First-principles data

Task: estimate the r2SCAN result for LaMg2GaN (space group Cmcm, orthorhombic).
Answer: energy above hull (E_hull) 84 meV atom⁻¹, cohesive energy E_c 3.71 eV/atom, DOS(E_F) 0.19 per eV per atom, unenhanced Sommerfeld coefficient γ 2.20 mJ/(mol K²) and D_calc 4.73 g/cc

Task: estimate the r2SCAN result for ScCu3Si2 (space group Immm, orthorhombic).
Answer: energy above hull (E_hull) 78 meV atom⁻¹, cohesive energy E_c 4.54 eV/atom, DOS(E_F) 0.28 per eV per atom, unenhanced Sommerfeld coefficient γ 3.90 mJ/(mol K²) and D_calc 5.74 g/cc

Task: estimate the r2SCAN result for Fe2Ni (space group C2/m, monoclinic).
Answer: energy above hull (E_hull) 38 meV atom⁻¹, cohesive energy E_c 4.70 eV/atom, DOS(E_F) 0.59 per eV per atom, unenhanced Sommerfeld coefficient γ 4.17 mJ/(mol K²) and D_calc 8.21 g/cc

Q: What does r2SCAN give for La3Fe2Pd2Ge4 (space group Immm)?
A: The energy above hull (E_hull) is 54 meV atom⁻¹, the cohesive energy E_c is 4.83 eV/atom, the DOS(E_F) is 0.35 per eV per atom, the unenhanced Sommerfeld coefficient γ is 9.1 mJ/(mol K²) and the D_calc is 7.45 g/cc.

Q: What does r2SCAN give for Y3Au4Zn7 (space group C2/m)?
A: The energy above hull (E_hull) is 0.0 meV atom⁻¹, the cohesive energy E_c is 3.17 eV/atom, the DOS(E_F) is 0.43 per eV per atom, the unenhanced Sommerfeld coefficient γ is 14.0 mJ/(mol K²), the D_calc is 9.73 g/cc and the ΔE_f with SOC is -0.598 eV/atom.

Q: What does r2SCAN give for ErNi2B2C (space group I4/mmm)?
A: The energy above hull (E_hull) is 0.0 meV atom⁻¹, the DOS(E_F) is 0.55 per eV per atom, the unenhanced Sommerfeld coefficient γ is 7.80 mJ/(mol K²) and the D_calc is 8.34 g/cc.

Task: estimate the r2SCAN result for V4AlC2S (space group P-6m2, hexagonal).
Answer: energy above hull (E_hull) 94 meV atom⁻¹, cohesive energy E_c 5.76 eV/atom, DOS(E_F) 0.65 per eV per atom, unenhanced Sommerfeld coefficient γ 12.24 mJ/(mol K²) and D_calc 5.15 g/cc

Task: estimate the r2SCAN result for Ag6InGa (space group R-3, rhombohedral).
Answer: energy above hull (E_hull) 55 meV atom⁻¹, cohesive energy E_c 2.79 eV/atom, DOS(E_F) 0.25 per eV per atom, unenhanced Sommerfeld coefficient γ 4.72 mJ/(mol K²) and D_calc 9.40 g/cc

In the lab, Ta2Se (P4/nmm) shows a Sommerfeld coefficient of 12.39 mJ/(mol K²) (from the low-temperature heat capacity, on a polycrystal).
Q: What does r2SCAN give for Ta2Se (space group C2/m, monoclinic)?
A: The energy above hull (E_hull) is 47 meV atom⁻¹, the cohesive energy E_c is 6.63 eV/atom, the DOS(E_F) is 0.50 per eV per atom, the unenhanced Sommerfeld coefficient γ is 3.51 mJ/(mol K²), the D_calc is 13.2 g/cc and the ΔE_f with SOC is -0.490 eV/atom.

Task: estimate the r2SCAN result for NdNiSi2 (space group Cmcm, orthorhombic).
Answer: energy above hull (E_hull) 0.0 meV atom⁻¹, DOS(E_F) 0.40 per eV per atom, unenhanced Sommerfeld coefficient γ 3.80 mJ/(mol K²) and D_calc 6.26 g/cc

Task: estimate the r2SCAN+rVV10 result for Y3RuSe (space group P21/m, monoclinic).
Answer: energy above hull (E_hull) 107 meV atom⁻¹, cohesive energy E_c 5.39 eV/atom, DOS(E_F) 0.67 per eV per atom, unenhanced Sommerfeld coefficient γ 7.90 mJ/(mol K²) and D_calc 5.71 g/cc

Task: estimate the r2SCAN result for Zr3Rh4P4 (space group Immm, orthorhombic).
Answer: energy above hull (E_hull) 93 meV atom⁻¹, cohesive energy E_c 5.95 eV/atom, DOS(E_F) 0.41 per eV per atom, unenhanced Sommerfeld coefficient γ 10.7 mJ/(mol K²) and D_calc 8.07 g/cc